## MoTaNbC3 (I4mm)
PBEsol results
ρ<sub>0λ</sub> within the basal plane: 6.706 10⁻¹⁶ Ω m²
ρλ figure of merit for c-axis transport: 19.04 10⁻¹⁶ Ω m²
ν<sub>H</sub>: 0.244
polycrystalline P-wave velocity: 7.655 km s⁻¹
v<sub>t</sub> (polycrystal): 4.456 km s⁻¹
elastic Debye temperature θ<sub>D</sub>: 667.5 K

## NaSnP (P63mc)
HSE06 results
theoretical smallest direct gap: 1.72 eV

## fluorite CdF2 (Fm-3m), +0.8% biaxial strain in the (001) plane
PBEsol results
lowest zone-center optical phonon frequency (negative if imaginary): 209.7 1/cm

## α-Sn, biaxially strained by -0.5% in the (001) plane
PET-OMAD-S (machine-learned potential) results
lowest zone-center optical phonon frequency (negative if imaginary): 183.3 1/cm

## Zr4Al3 (P6/mmm), +2.4% biaxial strain in the (0001) plane, other dimensions held
LAK results
theoretical bandgap energy: 0.00 eV
lab value: unstrained Zr4Al3 (P6/mmm): band gap = 0 eV (metallic, no gap)

## cubic K<sub>2</sub>SiF<sub>6</sub> (No. 225), uniaxial ε_[111] = +3%, ε<sub>⊥</sub> = 0
PBEsol results
strain-induced change in total energy: 1.322 meV per atom
applied uniaxial stress (σ > 0 for tension): 0.947 GPa

## Li3BiO4 (P42/mnm)
DD-r2SCANH with spin-orbit coupling results
bandgap difference (lowest direct − fundamental, DD-r2SCANH): 0.30 eV

## rutile SnO2 (P42/mnm), -1.6% biaxial strain in the (001) plane
rigid-ion Morse (force field) results
average volume per atom: 11.7 Å^3/atom
lab value: unstrained SnO2 (P42/mnm): volume = 11.92 Å³/atom (diffraction)

## RbSbF<sub>6</sub> (No. 148)
r²SCAN results
ρ: 4.14 g/cm³
energy above the convex hull of competing phases: -272 meV per atom
crystal binding energy relative to isolated atoms: 3.86 eV per atom

## HfZrCN (P4/mmm)
r²SCAN results
lowest zone-center optical phonon frequency (negative if imaginary): 184.2 1/cm
phonon-induced electrical resistivity parallel to the basal plane at 300 K: 14.39 μΩ·cm
phonon resistivity ρ<sub>ph</sub> parallel to c at T = 300 K: 12.37 μΩ·cm
electron-phonon mass enhancement parameter λ: 0.487
mean free path of electrons at 300 K: 8.896 nm

## TiLaBaKO<sub>5</sub> (No. 85)
r²SCAN results
ρ: 5.07 g/cm³
crystal binding energy relative to isolated atoms: 5.94 eV per atom

## PbI<sub>2</sub> (No. 59)
r2SCAN, of the electrons alone results
refractive index anisotropy (Δn): 0.374
refractive index: 2.430
lab value: PbI2 (P-3m1): refractive index = 2.7